{"compound": "BiTeI", "space_group": "P3m1, No. 156", "system": "absolute temperature 600 K", "method": "r²SCAN+rVV10", "phonon frequency at which cumulative κ_lat reaches 50% of the total [1/cm]": 30, "phonon frequency at which cumulative κ_lat reaches 90% of the total [1/cm]": 58}
{"compound": "MnTa6C3S6", "space_group": "C2/m, No. 12", "method": "r2SCAN", "magnetic moment [μB per atom]": 0.00}
{"compound": "MgNi2Te3", "space_group": "P6322", "method": "MACE-MPA-0 (machine-learned potential)", "remark": "doubtful: the cell and its end members may not have kept one structure", "ΔE_mix vs. P63/mmc MgTe and P63/mmc NiTe [meV atom⁻¹]": 167.9}
{"compound": "SrPt2ZnGa", "space_group": "I-4m2, No. 119", "method": "r2SCAN", "magnitude of C_Q(Zn) [MHz]": 4.38, "highest pure quadrupole resonance frequency of zinc [MHz]": 1.31, "principal component of the electric field gradient at the gallium site [×10²¹ V/m²]": -0.96, "asymmetry parameter η of the Ga EFG tensor": 0.00, "magnitude of C_Q(Ga) [MHz]": 3.96, "highest pure quadrupole resonance frequency of gallium [MHz]": 1.98}
{"compound": "RbHg2UCl6", "space_group": "P-3m1, No. 164", "method": "r²SCAN+rVV10", "electron eff. mass (ab plane) [m0]": 20, "electron effective mass m_e* along the c direction [m0]": 32}
{"compound": "LaNiAu2", "space_group": "Cmcm, No. 63", "system": "(001) surface, 15.0 Å thin film", "method": "vdW-DF3-opt2", "work function φ [eV]": 4.63}
{"compound": "V0.375Pb0.625O", "space_group": "P4/nmm, No. 129", "system": "randomly substituted solid solution", "method": "r²SCAN+rVV10", "remark": "The cell didn't keep the structure that is given, since its atoms moved up to 1.7 Å from their sites, so its values are those of a distorted form", "mixing enthalpy ΔH_mix [meV atom⁻¹]": 21.5, "solid-solution interaction parameter W [eV per shared site]": 0.184, "mass per unit volume [g/cm^3]": 7.87, "relative excess volume V^E/V_Vegard [%]": 2.7}
{"compound": "LiBa2AgP2", "space_group": "P-6m2", "method": "r²SCAN+rVV10 shifted to the HSE06 gap", "n(E ⊥ c) at 589 nm": 3.94, "refractive index n_c at 589 nm": 3.58}
{"compound": "Y2PtSe4", "space_group": "P42/mnm, No. 136", "method": "r²SCAN+rVV10", "E_f [eV atom⁻¹]": -1.62}
{"compound": "amorphous tantalum barium oxide (Ta0.67Ba0.33O2.005)", "method": "r²SCAN+rVV10", "remark": "a learned potential made the glass", "mass density ρ_m [g/cm^3]": 6.883, "modulus of elasticity in tension [GPa]": 62.046, "average cation CN": 6.310, "mean bond distance [Å]": 2.306, "ΔE_form [eV atom⁻¹]": -3.183}
{"compound": "YPt2B2", "space_group": "C2/c", "method": "r2SCAN", "incompressibility [GPa]": 184}
{"compound": "AlTiS3", "space_group": "C2/m, No. 12", "method": "r²SCAN+rVV10", "E_f [eV atom⁻¹]": -1.41}
{"compound": "Li2CuCl3", "space_group": "Imm2, No. 44", "method": "r2SCAN", "energy above the hull (EAH) [meV atom⁻¹]": 22, "E_coh [eV atom⁻¹]": 3.38, "mass per unit volume [g/cm^3]": 2.55}
{"compound": "ZrTaSi", "space_group": "I4/mmm", "method": "r2SCAN", "intrinsic resistivity at 300 K [μΩ cm]": 18.2}
{"compound": "BaCe2CoS5", "space_group": "I4/mcm, No. 140", "method": "r2SCAN", "principal component of the electric field gradient at the barium site [×10²¹ V/m²]": -3.48, "asymmetry parameter η of the Ba EFG tensor": 0.01, "magnitude of C_Q(Ba) [MHz]": 19.8, "highest pure quadrupole resonance frequency of barium [MHz]": 9.92, "principal component of the electric field gradient at the cobalt site [×10²¹ V/m²]": -3.68, "asymmetry parameter η of the Co EFG tensor": 0.04}
{"compound": "Ag3AuSe2", "space_group": "R32, No. 155", "method": "HSE06", "computed minimum direct band gap [eV]": 2.123, "expt.": "Ag3AuSe2 (I4132): band gap = 0.9 eV (powder, diffuse reflectance)"}
{"compound": "MnNiPtAl", "space_group": "F-43m, No. 216", "method": "r2SCAN", "V/N [A^3/atom]": 13.4}
{"compound": "inverse spinel MgGa2O4", "space_group": "Imma", "system": "interstitial H", "method": "HSE06", "(+/−) defect level above the top of the valence band [eV]": 4.24, "(+/−) defect level below the bottom of the conduction band [eV]": 0.31}
{"compound": "Li8Ba3Ca3Si4N12", "space_group": "P2, No. 3", "method": "r²SCAN+U ΔSCF, scaled to measurement", "estimated E_abs (Ce³⁺, lowest 4f→5d) [eV]": 2.13}
{"compound": "Sr2Pd12P7", "space_group": "P-3", "method": "r2SCAN", "minimum palladium–phosphorus bond distance d_min [Å]": 2.35, "minimum strontium–phosphorus bond distance d_min [Å]": 3.12}
{"compound": "half-Heusler YNiSb (110) on a tetragonal ZrO2 (100) substrate", "method": "r²SCAN+rVV10 with HSE06 band edges", "valence band offset of YNiSb with respect to ZrO2 [eV]": 4.05, "conduction band offset of YNiSb with respect to ZrO2 [eV]": -1.25}
{"compound": "AuO", "space_group": "C2/m, No. 12", "method": "r²SCAN+rVV10", "electron effective mass m* [m0]": 1.30}
{"compound": "LuSc2InGaN5", "space_group": "Imm2, No. 44", "method": "r²SCAN-L", "remark": "doubtful: it includes the strain energy of another functional's geometry", "ΔE_mix vs. Imm2 Sc3InGaN5 and Imm2 Lu3InGaN5 [meV atom⁻¹]": 15.51}
{"compound": "SrGdCrO4", "space_group": "I4mm, No. 107", "method": "r2SCAN", "magnetic transition temperature from mean-field theory (MFT) [K]": 384, "Curie-Weiss temperature θ_CW [K]": -78, "magnon bandwidth [meV]": 70, "fastest spin-wave speed [km/s]": 1.6}
{"compound": "NiIrSbO6", "space_group": "P42nm", "system": "at 600 K", "method": "r²SCAN+U", "lattice thermal conductivity (k_L) [W/(m·K)]": 13, "k_L (no isotope scattering) [W/(m·K)]": 13, "phonon thermal conductivity κ_ph in grains of size 100 nm [W/(m·K)]": 8.0, "phononic thermal diffusivity [mm²/s]": 3.8, "C_V/V [MJ/(m³ K)]": 3.48, "heat-capacity-weighted relative anharmonic linewidth (% of phonon frequency)": 1.8}
{"compound": "Ni2RhCu", "space_group": "P4/mmm, No. 123", "method": "r²SCAN + spin-orbit coupling", "μ_orb of Ni (spins ∥ c) [Bohr magnetons]": 0.049, "orbital contribution to the Ni magnetic moment with spins oriented along the a axis [Bohr magnetons]": 0.045}
{"compound": "Ag2HgSiTe4", "space_group": "I-42m, No. 121", "system": "gap: HSE06, wavelength: 589, thickness: 500", "method": "r²SCAN with independent particles and HSE06's gap, where absorption reaches 1 per μm", "absorption onset (α = 1 μm⁻¹) [eV]": 0.86}
{"compound": "Nb2GaC MAX phase", "method": "r2SCAN", "a-axis thermal pressure coefficient at room temperature [MPa/K]": 3.8, "b-axis thermal pressure coefficient at room temperature [MPa/K]": 3.8, "thermal pressure slope ∂P_th/∂T along c at room temperature [MPa/K]": 3.9}
{"compound": "YCoP", "space_group": "P63/mmc, No. 194", "method": "r2SCAN", "resistivity × MFP, worst axis [×10⁻¹⁶ Ω m²]": 58.5, "current spin polarization [%]": 15}
{"compound": "CdHf2Mo", "space_group": "P4/mmm", "method": "PET-MAD-S 1.6 (machine-learned potential)", "VRH shear modulus G [GPa]": 54.56, "E_Hill [GPa]": 141.6, "C11 [GPa]": 185.5, "C12 [GPa]": 88.68, "C13 [GPa]": 85.19, "C33 [GPa]": 164.2}
{"compound": "Na5PuO4", "space_group": "C2/m, No. 12", "method": "HSE06", "computed E_g [eV]": 0.32}
{"compound": "Ba2MgZrS5", "space_group": "Cmc21, No. 36", "method": "r²SCAN+rVV10", "DOS effective mass m_d* of the conduction band [m0]": 1.0, "effective DOS N_c (T = 300 K) [cm⁻³]": 2.6e+19, "splitting between the lowest and second-lowest conduction bands [eV]": 0.20, "hole effective mass [m0]": 1.4, "m_dh* [m0]": 1.4, "effective density of states in the valence band at room temperature [cm⁻³]": 4.3e+19}